DFT results

DFT (r2SCAN) gives Ba3Nb4O13 (I4/mmm, tetragonal) (NM calculation) a formation energy from the elements of -3.1 eV/atom.
r2SCAN+rVV10 predicts that K3Sn3Sb2As (Cmc21, orthorhombic) has a formation energy from the elements of -0.5 eV/atom.
DFT (r2SCAN) predicts that Y2Ir2Sn (P4/mbm) has a formation energy from the elements of -0.8 eV/atom.
DFT (r2SCAN) gives MgAuAs (F-43m, cubic) a formation energy from the elements of -0.4 eV/atom.
DFT (PBE) predicts that alpha-NiS (P63/mmc) has a formation energy from the elements of -0.3 eV/atom. In the lab, it shows a formation enthalpy of -92.8 kJ/mol (NiAs type, 298 K).
r2SCAN+U gives tetragonal FeV2O4 a formation energy from the elements of -2.2 eV/atom.
DFT (LDA) predicts that CrAlC (R-3m, rhombohedral) (remark: doubtful: it includes the strain energy of another functional's geometry) has a formation energy from the elements of 0.5 eV/atom.
DFT (r2SCAN) predicts that MoRe2Si (Fm-3m) has a formation energy from the elements of 0.0 eV/atom.
r2SCAN+U predicts that Sr4Mn3SnO12 (Im-3m, cubic) has a formation energy from the elements of -2.5 eV/atom.
HSEsol gives Ba3SnS5 (I4/mcm, tetragonal) a formation energy from the elements of -1.8 eV/atom.
DFT (r2SCAN) gives KNiS2 (I-42d, tetragonal) a formation energy from the elements of -0.7 eV/atom.
DFT (r2SCAN) predicts that Ce2Ir2In (P4/mbm, tetragonal) has a formation energy from the elements of -0.8 eV/atom.
DFT (r2SCAN) predicts that Ti2Ga (P63/mmc, hexagonal) has a formation energy from the elements of -0.5 eV/atom. In experiments on it, the formation enthalpy is -117 kJ/mol, or -0.4042 eV/atom (powder, 298 K, direct synthesis calorimetry).
DFT (r2SCAN) predicts that paolovite (Pd2Sn) has a formation energy from the elements of -0.5 eV/atom.
DFT (r2SCAN) gives La2NiNpO6 (P21/c, monoclinic) a formation energy from the elements of -3.1 eV/atom.
DFT (PBE) predicts that BaAu2 (Pnma, orthorhombic) has a formation energy from the elements of -0.6 eV/atom.
r2SCAN+U gives ZnNi5O8 (P1) a formation energy from the elements of -1.1 eV/atom.
DFT (r2SCAN) predicts that Y2ScTc (Pnma, orthorhombic) has a formation energy from the elements of -0.1 eV/atom.
MACE-MPA-0 (machine-learned potential) predicts that ZrCoP (F-43m, cubic) has a formation energy from the elements of -0.8 eV/atom.
DFT (r2SCAN) predicts that Na2BeF4 (I4/m) has a formation energy from the elements of -3.2 eV/atom.
hybrid DFT (HSE06) gives full-Heusler CsK2Sb a formation energy from the elements of -0.5 eV/atom.
r2SCAN+rVV10 gives MgSiTe3 (Pcca) a formation energy from the elements of -0.4 eV/atom.
r2SCAN+U gives Ra2TiReO6 (Cmm2) a formation energy from the elements of -2.8 eV/atom.
r2SCAN+rVV10 predicts that KLi(OH)2·H2O (Cc, monoclinic) has a formation energy from the elements of -1.4 eV/atom.
r2SCAN+D4 gives BiS2 (C2/m, monoclinic) a formation energy from the elements of -0.4 eV/atom.
r2SCAN+rVV10 predicts that Cs2PtBr5 (P4/mmm, tetragonal) (NM calculation) has a formation energy from the elements of -1.3 eV/atom.
DFT (PBE) predicts that Sc2Rh (I4/mmm, tetragonal) has a formation energy from the elements of -0.6 eV/atom.
HSE06+D3 predicts that Bi2ZnTiO6 (P4mm, tetragonal) has a formation energy from the elements of -1.8 eV/atom.
DFT (r2SCAN) gives ordered Na1.75Li0.25S (P-43m, cubic) (remark: doubtful: it includes the strain energy of another functional's geometry) a formation energy from the elements of -1.3 eV/atom.
DFT (r2SCAN) gives Li2PtH2 (I4/mmm, tetragonal) a formation energy from the elements of -0.6 eV/atom.
RPBE gives CdZn2O3 (P3m1, trigonal) a formation energy from the elements of -1.1 eV/atom.
HSE06+D3 gives PdBr2 (Pnnm, orthorhombic) a formation energy from the elements of -0.4 eV/atom. As measured, it has a formation enthalpy of -104 kJ/mol, or -0.359 eV/atom (PdCl2 type).